First-principles data

[DFT (r2SCAN)] Ba₃Ta₄O₁₂ (Im3̄m, No. 229): unscreened intraband plasma energy = 3.70 eV, lowest plasmon energy ħω_pl = 1.88 eV, above-plasmon transparency window width = 2.70 eV, mean imaginary dielectric constant ε₂ due to interband transitions at wavelengths of 800 to 2500 nm = 1.4
[DFT (r2SCAN)] KAc(CN₂)₂ (I422, No. 97): effective hole mass parallel to the ab plane = 1.3 m_e, m*h,∥c = 2.9 m_e
[DFT (r2SCAN)] Mo₂Rh₅Pt₅ (C2/m, No. 12): ε2^inter(3 eV) = 21, ε2^inter(5 eV) = 6.1
[r2SCAN with HSE06 band edges] KHfS2F (P21/m), K vacancy, in the growth that favours it most (remark: further charges may be stable): formation energy at the VBM for charge state 0 = 1.35 eV, formation energy at the VBM for charge state -1 = 2.05 eV
[DFT (r2SCAN)] Ca₃V₂O₃S₄ (P6₃, No. 173): saturation magnetisation μ_0M_s = 0.11 T
[DFT (r2SCAN)] TiTa (P4/nmm, No. 129): formation energy = 0.07 eV per atom
[DFT (r2SCAN)] CaYPt₁₀ (Pmmm, No. 47): electric field gradient Vzz at Ca = 3.32 ×10²¹ V/m², Ca-site field-gradient asymmetry parameter = 0.02, Ca quadrupolar coupling magnitude = 3.27 MHz, frequency of the uppermost Ca NQR line = 0.702 MHz, electric field gradient Vzz at Y = 10.2 ×10²¹ V/m², Y-site field-gradient asymmetry parameter = 0.05
[hybrid DFT (HSE06)] SrCu₄P₂ (P4₂/mnm, No. 136): theoretical energy band gap = 0.00 eV
[hybrid DFT (HSE06)] PbFAt (P4/nmm, No. 129), freestanding sheet, thickness 1 layer: theoretical energy band gap = 2.51 eV
[DFT (r2SCAN)] Ca₄As₂S (I4̄2d, No. 122): effective hole mass parallel to the ab plane = 0.55 m_e, m*h,∥c = 0.85 m_e
[r2SCAN+rVV10] SrCaNi₃ (P3m1, No. 156): elastic tensor component C11 = 129 GPa, elastic tensor component C12 = 45.3 GPa, elastic tensor component C13 = 9.1 GPa, elastic tensor component C33 = 56.4 GPa, elastic tensor component C44 = 6.8 GPa, elastic tensor component C14 = -0.8 GPa
[r2SCAN+SOC] InAlS₃ (Cmc2₁, No. 36), free holes: 300 K Seebeck coefficient when doped to 1e+18 carriers per cubic centimeter = 677 μV K⁻¹, 300 K Seebeck coefficient when doped to 1e+19 carriers per cubic centimeter = 479 μV K⁻¹, 300 K Seebeck coefficient when doped to 1e+20 carriers per cubic centimeter = 283 μV K⁻¹, 300 K Seebeck coefficient when doped to 1e+21 carriers per cubic centimeter = 103 μV K⁻¹
[DFT (r2SCAN)] Tutton salt Rb₂Mg(SO₄)₂·6H₂O: electron band mass = 0.52 m_e
[DFT (r2SCAN)] Ag2Cr2SbS6 (C2/m): specific heat at constant volume at 298 K = 0.390 J g⁻¹ K⁻¹
[DFT (r2SCAN)] HfCrSi (Pnma): rms vibrational amplitude of Hf in the a direction at 298 K = 0.059 Å, b-axis RMS displacement of Hf at 298 K = 0.061 Å, rms thermal displacement of Hf atoms parallel to c at 298 K = 0.059 Å, rms vibrational amplitude of Cr in the a direction at 298 K = 0.066 Å, b-axis RMS displacement of Cr at 298 K = 0.084 Å, rms thermal displacement of Cr atoms parallel to c at 298 K = 0.060 Å
[DFT (r2SCAN)] FePt₂ (Cmcm, No. 63): mean atoms-in-molecules (AIM) charge on Fe = 0.92 e, mean atoms-in-molecules (AIM) charge on Pt = -0.46 e
[r2SCAN+rVV10] ZnMoTeO₆ (P2₁2₁2, No. 18): Mo quadrupolar coupling magnitude = 5.11 MHz, frequency of the uppermost Mo NQR line = 1.44 MHz, electric field gradient Vzz at Te = -49.7 ×10²¹ V/m², Te-site field-gradient asymmetry parameter = 0.60
[r2SCAN+U] MoSiP₃O₁₁ (R3̄c, No. 167), at T = 600 K: phonon thermal conductivity in the a direction inside one 100 nm grain = 1.8 W m-1 K-1, intragranular κ_lat along the b axis (grain size 100 nm) = 1.8 W m-1 K-1, intragrain lattice thermal conductivity along c for a grain size of 100 nm = 2.1 W m-1 K-1
[DFT (r2SCAN)] BaGa2O4 (P6322): effective hole mass parallel to the ab plane = 18 m_e, m*h,∥c = 2.8 m_e
[DFT (r2SCAN)] Nd₂Ni₁₂P₇ (P6̄, No. 174): density = 7.61 g/cm³, E_hull (compound itself excluded from the hull) = 24 meV/atom, DOS at EF = 0.45 per eV per atom
[SevenNet-l3i5 (machine-learned potential)] NbRu₃Si₄ (R3, No. 146): Voigt–Reuss–Hill shear modulus = 59.01 GPa, E_VRH = 157.1 GPa, elastic constant C11 = 231.9 GPa, elastic constant C12 = 114.4 GPa, elastic constant C13 = 105.6 GPa, elastic constant C33 = 283.1 GPa
[DFT (r2SCAN)] Fe4Ge (P-1): first-neighbor distance r(Fe–Fe) = 2.40 Å, Fe–Ge nearest-neighbor distance = 2.50 Å
[DFT (r2SCAN)] ScTi₂Pt₉ (P4/mmm, No. 123): density of states within about 0.4 eV of the Fermi energy = 0.379 states/eV per atom
[r2SCAN0] HfSiO4 (I41/amd): εs = 10.8; vs measured: static permittivity = 9.71 (powder, LCR meter at 1 MHz)
[r2SCAN+U] Cu₂Mn(AsO₄)₂ (P1̄, No. 2): shear modulus = 38.5 GPa, elastic modulus (E) = 102 GPa, ν = 0.33, density = 4.87 g/cm³, bulk modulus = 94.5 GPa, universal anisotropy factor AU = 2.4
[HSE06+SOC] SiGe (62.5% Ge)/SiGe (25% Ge) interface, pseudomorphic on Si₀.₇₅Ge₀.₂₅(001): electron barrier from Si₀.₃₇₅Ge₀.₆₂₅ into Si₀.₇₅Ge₀.₂₅ = -0.182 eV, hole barrier from Si₀.₃₇₅Ge₀.₆₂₅ into Si₀.₇₅Ge₀.₂₅ = 0.388 eV, theoretical band gap Eg of Si₀.₃₇₅Ge₀.₆₂₅ = 0.814 eV, theoretical band gap Eg of Si₀.₇₅Ge₀.₂₅ = 1.020 eV
[DFT (r2SCAN)] CsRbBrI (P4/mmm, No. 123), substitutional Cl impurity at the Br site (Cl_Br), 1 out of 8: theoretical widest DOS gap near the Fermi level EF = 4.440 eV, theoretical HOMO-LUMO gap = 4.440 eV
[r2SCAN+rVV10] Sr(ClO₂)₂ (Ccce, No. 68): energy above hull (E_hull) = 278 meV/atom, cohesive energy Ec = 3.30 eV per atom, density = 3.43 g/cm³; vs measured: Sr(ClO2)2 (phase not stated): density = 3.23 g/cm³ (298 K)
[DFT (r2SCAN)] L12 ScAl₃ (Pm3̄m, No. 221), at T = 600 K: frequency below which phonons contribute 50% of κL = 184 cm^-1, frequency below which phonons contribute 90% of κL = 268 cm^-1
[DFT (PBEsol)] KAgF₆ (R3̄m, No. 166), under 6 GPa (remark: without LO-TO splitting): highest phonon wavenumber at q = 0 (without LO–TO splitting) = 641 cm^-1
[DFT (PBEsol)] HfTiGe₂O₈ (Imm2, No. 44), +1.5% biaxial strain parallel to (001), zero out-of-plane strain: avg. in-plane stress (+ = tension) = 6.439 GPa
[DFT (r2SCAN)] Hf₃Zr₄TaN₈ (R3̄m, No. 166): unscreened intraband plasma energy = 7.54 eV, lowest plasmon energy ħω_pl = 3.54 eV, above-plasmon transparency window width = 0.00 eV, −ε1/ε2 at 633 nm = 6.3, solar absorptance at zero transmittance = 10 %, daylight transmission at 10 nm thickness = 56 %